First-principles data

* germania (GeO2) [No. 141]: DFT-PBE calculated electronic band gap 2.1 eV; vs experimental value: GeO2 (rutile, P42/mnm): band gap 4.68 eV
* Se6Sn2Zr [No. 12], two-dimensional crystal, 1 layer: rev-vdW-DF2 cleaving energy 0.3 J/m^2
* Cl4LiNa3 [No. 221]: DFT-PBEsol (remark: doubtful: the cell and its end members may not have kept one structure) formation energy referenced to the Fm-3m phases of LiCl and NaCl 26.16 meV per atom
* AgC2KN2 [No. 163]: DFT-HSE06 (remark: without LO-TO splitting) maximum zone-center phonon frequency (no LO-TO splitting) 2249 cm-1; vs experimental value: highest zone-centre phonon 2159 cm⁻¹ (single crystal, 295 K, Raman)
* AuMn4Rh3 [No. 139]: DFT-r2SCAN net magnetic moment μ 0.0 μB/atom
* Al2AsP [No. 115]: DFT-PBE formation energy referenced to the F-43m phases of AlP and AlAs 9.029 meV per atom
* Ta2O5 [C2/c]: DFT-r2SCAN average volume per atom 14 Å^3/atom; vs experimental value: Ta2O5 (Pmmm): volume 12.73 Å³/atom (diffraction)
* molybdenum phosphide (MoP) [No. 187], at 8 GPa: WC average DOS within approximately ±0.2 eV of the Fermi level 0.361 states/eV per atom, ⟨vF⟩ 6.591 10⁵ m/s
* I6Ra2Sr [No. 71]: r2SCAN+rVV10 static dielectric constant ε0 8
* tetragonal platinum(II) sulfide: PBE+SOC calculated electronic band gap 0.3 eV; vs experimental value: band gap 1.4 eV (powder, diffuse reflectance)
* NiPtAl [I4mm]: DFT-r2SCAN in-plane ρλ product 9.581 10⁻¹⁶ Ω m², c-axis resistivity–mean free path product 9.756 10⁻¹⁶ Ω m²
* CsO10Pb2Ta3 [No. 38], gap: HSE06, wavelength: 589, thickness: 500: r2SCAN with independent particles and HSE06's gap, at 589 nm refractive index at 589 nm (for photon energies below the direct gap) 2.18, birefringence at 589 nm (if below the direct band gap) 0.022
* AsSbSe2Te [No. 160]: HSE06+D3 average volume per atom 25 Å^3/atom
* OSeTi [No. 198]: DFT-HSE06 calculated Eg^dir 2.39 eV
* CuI4MnRb [No. 82]: r2SCAN+U formation enthalpy -0.9 eV per atom
* AuRb2Tl [No. 225], wavelength: 633, thickness: 10: PBEsol, from the optical spectrum intraband plasma frequency 4.45 eV
* AgAl2Ti [No. 187]: DFT-r2SCAN bulk modulus 115 GPa
* MgPdAg2 [P4/mmm]: DFT-r2SCAN formation enthalpy -0.3 eV per atom
* Ir2Te3 [No. 60]: DFT-r2SCAN formation enthalpy -0.3 eV per atom
* sodium peroxide (Na2O2) [No. 194]: DFT-r2SCAN calculated electronic band gap 2.5 eV
* Ta2Co2In [P4/mbm]: DFT-r2SCAN mass density 12.89 g/cm³, ΔE vs. competing phases 67 meV per atom, cohesion energy 5.65 eV per atom, density of states at the Fermi level 0.28 per eV per atom
* BaO6TeZr [No. 188]: DFT-HSE06 calculated electronic band gap 4.3 eV
* thallium(III) arsenate (TlAsO4) [No. 82]: DFT-r2SCAN net magnetic moment μ 0.0 μB/atom
* AlSiO2(PO4) [I222]: DFT-r2SCAN calculated Eg^dir 6.27 eV